First-principles data

Task: estimate the HSE result for orthorhombic C5H7Cl2N5 (Pnma, orthorhombic).
Answer: calculated band gap 3.81 eV

Task: estimate the r²SCAN result for hexagonal Ga2Ho (P6/mmm, hexagonal).
Answer: number of electrons in occupied 5d states per Ho atom 2.0, barycentre of the filled part of the Ho 5d band referenced to the Fermi energy -2.15 eV, number of electrons in occupied 4s states per Ga atom 0.9, barycentre of the filled part of the Ga 4s band referenced to the Fermi energy -7.35 eV, number of electrons in occupied 4p states per Ga atom 2.3 and barycentre of the filled part of the Ga 4p band referenced to the Fermi energy -2.96 eV

Q: What does r²SCAN give for orthorhombic InGd3O6 (Cmc21, orthorhombic) (at a temperature of 600 K)?
A: The κ_L is 2.3 W/(m·K), the isotope-pure lattice thermal conductivity (LTC) is 2.3 W/(m·K), the lattice thermal conductivity including grain-boundary scattering (100 nm grains) is 1.8 W/(m·K), the lattice thermal diffusivity (D_lat) is 0.83 mm²/s, the constant-volume volumetric heat capacity ρc_v is 2.73 MJ/(m³ K) and the anharmonic phonon line width in % of frequency (heat-capacity-weighted average) is 4.8.

Task: estimate the r²SCAN result for orthorhombic BeY2O4 (Pnma, orthorhombic).
Answer: κ_lat along the a axis at 300 K from the phonon Boltzmann equation in r2SCAN 3.36 W/(m·K), κ_ph(300 K) parallel to b from the Peierls–Boltzmann equation at the r²SCAN level 5.78 W/(m·K), lattice contribution to the c-axis thermal conductivity at 300 K from Boltzmann transport theory at the r2SCAN level 3.87 W/(m·K), Λ_50 at 300 K (phonon BTE, r2SCAN) 28.4 nm, average LTC at 300 K excluding isotope scattering, from r2SCAN Boltzmann transport calculations 4.34 W/(m·K) and fractional four-phonon contribution to the inverse lifetime of heat-carrying phonons at 300 K from Boltzmann transport theory at the r2SCAN level 13.7 %

Task: estimate the DFT-LDA result for tetragonal RhZrHf2 (P4/mmm, tetragonal).
Answer: volume 18.4 A^3/atom

Q: What does r2SCAN+rVV10 give for WMoTe3Se (P-6m2)?
A: The mean W on-site force constant is 298 N/m, the mean Mo on-site force constant is 283 N/m, the mean Te on-site force constant is 174 N/m and the mean Se on-site force constant is 176 N/m.

Q: What does HSE give for orthorhombic Pt2YCa (Amm2, orthorhombic) (remark: doubtful: it includes the strain energy of another functional's geometry)?
A: The heat of formation is -1.15 eV per atom.

Q: What does r²SCAN give for the In0.25Ga0.75As/GaAs(001) heterojunction with an interfacial Cu interstitial (1.56×10¹⁴/cm²)?
A: The segregation energy E_seg from the GaAs interior is -0.13 eV, the segregation energy E_seg from the In0.25Ga0.75As interior is 0.11 eV and the site-energy difference ΔE (In0.25Ga0.75As interior − GaAs interior) is -0.24 eV.

Q: What does HSE06+SOC give for In5As3S3 (Pmm2)?
A: The intrinsic S_aa(600 K) is 48 uV/K, the intrinsic S_aa(900 K) is 50 uV/K, the Seebeck coefficient along b at zero doping and T = 600 K is -915 uV/K, the Seebeck coefficient along b at zero doping and T = 900 K is -646 uV/K, the undoped c-axis Seebeck coefficient at 600 K is -556 uV/K and the undoped c-axis Seebeck coefficient at 900 K is -388 uV/K.

Experiment gives FeN (F-43m) a volume of 9.99 Å³/atom (diffraction).
Q: What does r²SCAN give for tetragonal FeN (I4/mmm, tetragonal)?
A: The volume is 8.9 A^3/atom.

Task: estimate the r²SCAN result for hexagonal CrCa3N3 (P63/m, hexagonal).
Answer: reflectivity (450 nm) 23 %, reflectivity (550 nm) 32 %, reflectivity (633 nm) 28 % and reflectivity (650 nm) 27 %

Q: What does PBEsol+D3(BJ) give for tetragonal Bi2Cu2O2SSe (P4mm, tetragonal)?
A: The volume is 15.6 A^3/atom.

Q: What does r²SCAN give for cubic CoTaGe (F-43m, cubic)?
A: The heat of formation is -0.47 eV per atom.

Q: What does HSE give for the point defect As_In in cubic Al3InAs4 (P-43m, cubic)?
A: The zero-phonon transition energy for hole capture by the q = 0 defect is 1.12 eV, the lattice relaxation energy for hole capture by the 0 charge state is 0.15 eV, the mean phonon energy E_ph for capture of a hole by the 0 charge state is 35 meV, the Huang–Rhys factor S (lower bound, hole capture, q = 0) is 4.2, the crossing-point barrier for nonradiative multiphonon hole capture by the center in charge state 0 is 1.64 eV and the luminescence peak if a centre of charge 0 captures a hole radiatively is 0.98 eV.

Q: What does r²SCAN give for tetragonal Cu4PdY5 (P4/mmm, tetragonal)?
A: The L* is 70, the a* (CIELAB colour) is 8, the CIELAB b* is 10 and the metric chroma C*_ab is 12.

Task: estimate the HSE06+SOC result for conduction electrons in L12 Pt3Zr (Pm-3m, cubic).
Answer: (S²σ/τ)_max at T = 300 K 3.3 ×10¹⁰ W/(m K² s), (S²σ/τ)_max at T = 600 K 7.1 ×10¹⁰ W/(m K² s) and (S²σ/τ)_max at T = 900 K 11 ×10¹⁰ W/(m K² s)

Task: estimate the r2SCAN+D4 result for orthorhombic BiAg6Sb (Pmm2, orthorhombic).
Answer: heat of formation 0.06 eV per atom

Task: estimate the r²SCAN result for tetragonal Cu2Ca5N4 (P4/ncc, tetragonal).
Answer: average atomic basin volume of calcium from Bader analysis 14.4 Å3, average atomic basin volume of copper from Bader analysis 23.3 Å3 and average atomic basin volume of nitrogen from Bader analysis 19.3 Å3

Task: estimate the r²SCAN result for hexagonal ZrHf3N4 (P-6m2, hexagonal).
Answer: modulus of rigidity 190 GPa and Young modulus 461 GPa

Q: What does r²SCAN give for CsCl-type FeV (remark: without LO-TO splitting)?
A: The ω_max(Γ) is 202 cm-1.

Task: estimate the HSE result for a nearest-neighbor H_i–O_i pair in 4H-SiC (P63mc, hexagonal).
Answer: net spin magnetic moment m_s at defect charge +1 0 μB and net spin magnetic moment m_s at defect charge -1 0 μB

Task: estimate the GGA-PBEsol result for monoclinic NbTaAs4 (Cm, monoclinic) (+3% strain along [001], no Poisson relaxation).
Answer: frequency of the lowest Γ-point optical mode (negative values denote imaginary frequencies) 120.8 cm-1

Q: What does HSE give for orthorhombic CdAu2GeS4 (Pmn21, orthorhombic) (-1.6% (100) biaxial strain)?
A: The calculated band gap is 2.02 eV.

Task: estimate the HSE result for scheelite-type Mo2YLiO8 (I-4, tetragonal).
Answer: heat of formation -2.42 eV per atom